Computed values

We ran B3LYP on Y₅Sn₃ in P6₃/mcm, hexagonal and found that its formation enthalpy is -0.82 eV per atom. When Y5Sn3 (P63/mcm) is measured, the formation enthalpy is -582.4 kJ/mol (calorimetry).
We ran r2SCAN+rVV10 on CaSnSiS₄ in P2₁/m, monoclinic and found that its formation enthalpy is -1.15 eV per atom.